Computed values

Within r²SCAN, Ta9Ir (C2/m) (+2% uniaxial strain along [010]) is found to have a longest Ta bond length in the first coordination shell of 3.325 Å and an average strain perpendicular to the loading direction of -0.679 %.

Within PBEsol, ordered Fr3SeI0.5Br0.5 (P-6m2) ((0001)-plane biaxial strain: -1%) (remark: without LO-TO splitting) is found to have a highest optical phonon frequency at Γ of 142 1/cm.

Na2LiLaI6 (R3) was studied in r2SCAN+rVV10, where its energy above hull (E_hull) equals 46 meV atom⁻¹, its cohesive energy (E_coh) equals 3.21 eV/atom, its ρ equals 4.19 g/cc and its ΔH_f (incl. SOC) equals -1.509 eV/atom.

Within r2SCAN+rVV10, B2 Fe3 Ni3 (P2_1) is found to have a largest local moment of 2.57 Bohr magnetons, a μ_0M of 1.26 T, a magnitude of the spin polarization at the Fermi level of 36 % and an E(lowest non-FM order) − E(FM) of 44 meV per magnetic atom.

Sb-121 Mossbauer data on Co1 Ni12 Sb3 (P4/mmm) was studied in r²SCAN, where its average Mössbauer isomer shift (IS) referenced to InSb equals 3.01 mm/s.

Within r2SCAN+rVV10, Al1 Cl4 Sb2 Se2 (P-1) is found to have a volume per atom of 29 Å³ per atom.

Within LDA, a two-dimensional structure of Cl3 Li1 Zn1 (Cmc2_1) (2 monolayers) is found to have a directionally averaged hole effective mass (harmonic mean) of 2.872 m_e.

Co3 Ni2 Pt1 W2 (Pmm2) was studied in MACE-MPA-0 (machine-learned potential), where its Hill shear modulus equals 122.7 GPa, its Hill-averaged Young's modulus equals 316.4 GPa, its ν_VRH equals 0.289, its polycrystalline P-wave velocity equals 5.383 km s⁻¹, its transverse elastic wave velocity in the polycrystal equals 2.933 km s⁻¹ and its elastic-constant Debye temperature T_D equals 420.1 K.

Within r²SCAN, Co1 Rh1 V2 (P4/mmm) is found to have a Drude plasma energy ħΩ_p of 5.31 eV, a root-mean-square Fermi velocity of 3.66 ×10⁵ m/s, a ρ_0 × λ of 7.00 ×10⁻¹⁶ Ω m², an ω_p,min of 4.39 eV, a ħω_p (max) of 5.71 eV and an electrical resistivity times electron mean free path (ρ·λ) for transport along the best axis of 5.77 ×10⁻¹⁶ Ω m².

The B-H pair (B_Si–H_i) in 3C-silicon carbide (F-43m) was studied in HSE06, where its pair binding energy ((B_Si-H_i)^{0} from B_Si^{-1} + H_i^{+1}, isolated defects minus complex) equals 2.29 eV.

Within HSE06, Mo1 Pt2 (Immm) ((010)-plane biaxial strain: -2%) is found to have a volume per atom of 15 Å³ per atom. As measured, unstrained Mo1 Pt2 (Immm) has a volume of 14.77 Å³/atom (diffraction).

Within r2SCAN+rVV10, As5 At1 Ba8 (I-4) is found to have a computed band gap of 1.3 eV.

CsMnGa2(PO4)3·2H2O (C2/c) (300 K) was studied in r2SCAN+U, where its median heat-carrier speed equals 2.3 km s⁻¹.

Hf1 Li4 Sc5 (P4/mmm) was studied in vdW-DF-cx (remark: doubtful: it includes the strain energy of another functional's geometry), where its formation energy equals 0.2 eV/atom.

Within r2SCAN+SOC, CaCo (R-3m) is found to have a m_L(Co) with spins along the a direction of 0.060 Bohr magnetons.

Ag1 Cu1 La2 (Pmn2_1) was studied in r²SCAN, where its electric field gradient V_zz at Cu equals -4.70 ×10²¹ V/m², its (V_xx − V_yy)/V_zz at the Cu site equals 0.29, its size of the Cu NMR quadrupolar coupling C_Q equals 25.0 MHz, its position of the highest-frequency peak in the copper NQR spectrum equals 12.7 MHz, its electric field gradient V_zz at Ag equals -11.4 ×10²¹ V/m² and its (V_xx − V_yy)/V_zz at the Ag site equals 0.19.